Computed values

Within r2SCAN meta-GGA, IrB3 (P63/mmc) is found to have a calculated band gap of 0.0 eV. Sm2ThS5 (Pnma) was studied in r2SCAN meta-GGA, where its mean on site force constant (Sm) equals 103 N/m, its mean on site force constant (Th) equals 206 N/m and its mean on site force constant (S) equals 107 N/m. Within MACE-MPA-0 (machine-learned potential), Zr3Ti3GaBi2 (P-62m) is found to have a volume of 21 Å³/atom. Within r2SCAN + spin-orbit coupling, holes in vacancy-ordered double perovskite Cs2TeCl6 (Fm-3m) is found to have a Seebeck coefficient at 600 K (doping 1e+18 per cm³) of 759 μV/K, a Seebeck coefficient at 600 K (doping 1e+19 per cm³) of 560 μV/K, a Seebeck coefficient at 600 K (doping 1e+20 per cm³) of 361 μV/K and a Seebeck coefficient at 600 K (doping 1e+21 per cm³) of 156 μV/K. Y2NiIn8 (P4/mmm) was studied in r2SCAN meta-GGA, where its electron phonon coupling lambda equals 0.37, its three lowest branches share of lambda equals 14 %, its superconducting temperature equals 0.10 K, its superconducting temperature anisotropic equals 0.12 K, its superconducting temperature by McMillan's formula equals 0.12 K and its superconducting temperature by Allen and Dynes formula equals 0.12 K. Within HSE06 hybrid DFT, Zr2Ag2Tl3Sn (Fmmm) is found to have a density of states within about 0.2 eV of the Fermi level of 0.362 states/eV per atom. Within HSE06 hybrid DFT, GdLuCu2O2S2 (P4mm) is found to have a calculated band gap of 2.6 eV. Be4CdSe5 (P3m1) was studied in GFN1-xTB (tight binding) (remark: without LO-TO splitting), where its highest zone-center phonon frequency equals 594 cm-1. Within PET-OMat-S (machine-learned potential), AgAlS2 (silver thioaluminate) (P3m1) is found to have a volume of 19 Å³/atom. In experiments on it, the volume is 18.14 Å³/atom (diffraction). Within optB86b-vdW, Co2NiRu5 (I4/mmm) is found to have a density of states within about 0.2 eV of the Fermi level of 1.343 states/eV per atom, a spin polarisation near the Fermi level of 1.51 % and a largest spin moment on one atom of 0.710 μB. C18H12Lu2O14 (P-1) was studied in r2SCAN+rVV10, where its field gradient Vzz (Lu) equals -8.25 ×10²¹ V/m², its field gradient's asymmetry (Lu) equals 0.60, its quadrupole coupling size (Lu) equals 696 MHz and its highest NQR line (Lu) equals 144 MHz. Within r2SCAN meta-GGA, Ag3NbS4 (Pmn2_1) is found to have an energy above hull of 9 meV/atom, a cohesive energy of 3.91 eV/atom and a density of 4.83 g/cm³. Within r2SCAN meta-GGA, Ti4NiPd (P4/mmm) is found to have a formation energy of -0.4 eV/atom. Within r2SCAN+rVV10, the random-alloy phase of Cd0.257Hg0.743Te (F-43m) is found to have a mixing energy of 2.9 meV/atom, an interaction parameter of 0.030 eV per shared site, a density of 7.31 g/cm³ and a volume above Vegard's law of 0.0 %. Within GFN1-xTB (tight binding), Ga2AlBP4 (P3m1) ((10-10) in-plane biaxial strain of -1.5%) (remark: without LO-TO splitting) is found to have a highest zone-center phonon frequency of 665 cm-1. Within PBEsol+DMFT at 600 K with a fixed double counting, paramagnetic, LiTiO2 (I4_1/amd) is found to have a paramagnet's gap by DMFT of 0.0 eV, a mass enhancement by DMFT of 1.44, an electronic heat capacity coefficient γ by DMFT, per formula unit of 4.4 mJ/(mol K²), an instantaneous local moment by DMFT of 1.376 μB and a lasting local moment by DMFT of 0.21 μB. Within r2SCAN meta-GGA, CoAl4 (Cmmm) is found to have a permittivity at 633 nm (ε1) of -1.6 and a permittivity at 633 nm (ε2) of 34. The (100) face of Al2V4O9 (C2/c) (terminated by Al2O3 over O, from the bulk band edges) was studied in HSE06 hybrid DFT, where its surface electron affinity equals 4.5 eV. Magnesium replacing aluminum in AlHfO glass (atomic ratio Al:Hf:O = 25:12.5:62.5) (site-to-site average) was studied in r2SCAN meta-GGA (remark: the same calculation in HSE06 failed its lab check; a learned potential made the glass), where its transition level above valence band (0/-1) equals 0.30 eV. AgMnCr4S8 (F-43m) was studied in r2SCAN + spin-orbit coupling, where its orbital moments (spins along a, Ag) equals 0.011 μB and its orbital moments (spins along a, Cr) equals -0.020 μB. Within RPA+ on r2SCAN's orbitals, rubidium vacancy (Va_Rb) diffusion in RbI (rubidium iodide) (rock-salt, singly negative) is found to have a migration barrier (one hop, over the shortest distance, 5.23 Å) of 0.63 eV. Ti2Ta2Ru (I4/mmm) (on the lattice of Ti2Mo2Ru) was studied in HSE06 hybrid DFT, where its calculated band gap equals 0.0 eV. Within r2SCAN+rVV10, As2Te (P-3m1) is found to have a plasma frequency of 1.48 eV, a rms Fermi velocity of 6.06 ×10⁵ m/s, a resistivity times mean free path of 143 ×10⁻¹⁶ Ω m², a lowest plasma frequency of 1.06 eV, a highest plasma frequency of 1.65 eV and a resistivity times mean free path along best axis of 119 ×10⁻¹⁶ Ω m². Within r2SCAN meta-GGA, Mg5Al (P1) is found to have an interband ε2 (3 eV) of 3.1 and an interband ε2 (5 eV) of 0.60.